First-principles data

RbCoCl3 in P63/mmc by r2SCAN+U+rVV10 and HSE06 => optical dielectric constant 2.94, ionic permittivity 4.68, refractive index 1.72, optical birefringence 0.073, reflectivity below the band gap 0.069, electronic contribution to the polarizability 11.6 Å³ per formula unit; vs observed: refractive index = 1.74 (at 589 nm, along c, grain immersion in white light)
SeO₂ in P4₁2₁2 by r2SCAN meta-GGA (remark: has imaginary modes) => optical dielectric constant 4.57, refractive index 2.14, optical birefringence 0.114, reflectivity below the band gap 0.131, electronic contribution to the polarizability 5.72 Å³ per formula unit, highest infrared-active longitudinal optical mode frequency 870 cm⁻¹; vs observed: SeO2 (P42/mbc): refractive index = 1.76 (at 589 nm), size of the birefringence = 0.03 (at 589 nm)
HgCd₂Te₃ in Cc by r2SCAN and r2SCAN+rVV10 => optical dielectric constant 9.21, ionic permittivity 4.56, refractive index 3.04, optical birefringence 0.015, reflectivity below the band gap 0.254, electronic contribution to the polarizability 36.3 Å³ per formula unit
BaNiTeO₆ in P312 by HSE06 hybrid DFT => optical dielectric constant 4.26, refractive index 2.06, optical birefringence 0.378, reflectivity below the band gap 0.121, electronic contribution to the polarizability 16.0 Å³ per formula unit
BaB₂S₆ in Cmce by HSE06 hybrid DFT => optical dielectric constant 4.58, refractive index 2.14, optical birefringence 0.244, reflectivity below the band gap 0.132, electronic contribution to the polarizability 25.1 Å³ per formula unit
La₂GeMoO₈ in I4̄ by HSE06 hybrid DFT => optical dielectric constant 4.01, refractive index 2.00, optical birefringence 0.042, reflectivity below the band gap 0.112, electronic contribution to the polarizability 19.6 Å³ per formula unit
K₃NbSe₄ in Pnma by HSE06 hybrid DFT => optical dielectric constant 4.12, refractive index 2.03, optical birefringence 0.056, reflectivity below the band gap 0.116, electronic contribution to the polarizability 31.0 Å³ per formula unit
Ba₂Co(OH)₆ in P2₁/c by HSE06 hybrid DFT => optical dielectric constant 3.00, refractive index 1.73, optical birefringence 0.012, reflectivity below the band gap 0.072, electronic contribution to the polarizability 15.3 Å³ per formula unit
CoNbO4 in C2/m by HSE06 hybrid DFT => optical dielectric constant 5.16, refractive index 2.27, optical birefringence 0.118, reflectivity below the band gap 0.151, electronic contribution to the polarizability 9.78 Å³ per formula unit
AgInSeS in I212121 by r2SCAN and r2SCAN+rVV10 => optical dielectric constant 7.38, refractive index 2.72, optical birefringence 0.016, reflectivity below the band gap 0.213, electronic contribution to the polarizability 16.7 Å³ per formula unit, highest infrared-active longitudinal optical mode frequency 331 cm⁻¹
rocksalt YbS by r2SCAN0 => optical dielectric constant 5.80
HgGa₂Se₂ in R3̄m by r2SCAN and r2SCAN+rVV10 => optical dielectric constant 7.47, ionic permittivity 1.71, refractive index 2.73, optical birefringence 0.127, reflectivity below the band gap 0.216, electronic contribution to the polarizability 21.5 Å³ per formula unit
AgSn2TeS3 in R-3m by HSE06 hybrid DFT => optical dielectric constant 8.49, refractive index 2.91, optical birefringence 0.196, reflectivity below the band gap 0.239, electronic contribution to the polarizability 30.7 Å³ per formula unit
CsBePO₄ in Pnma by HSE06 hybrid DFT => optical dielectric constant 2.56, refractive index 1.60, optical birefringence 0.003, reflectivity below the band gap 0.053, electronic contribution to the polarizability 8.11 Å³ per formula unit
CuPt-type InGaP₂ by HSE06+D3 => optical dielectric constant 8.93, frequency of the softest optical mode at the Brillouin-zone center 66 cm⁻¹, highest zone-centre phonon wavenumber with the longitudinal-optical (LO) correction 402 cm⁻¹
K2PdC2 in P-3m1 by r2SCAN meta-GGA => optical dielectric constant 4.95, ionic permittivity 5.01, refractive index 2.23, optical birefringence 0.971, reflectivity below the band gap 0.144, electronic contribution to the polarizability 16.2 Å³ per formula unit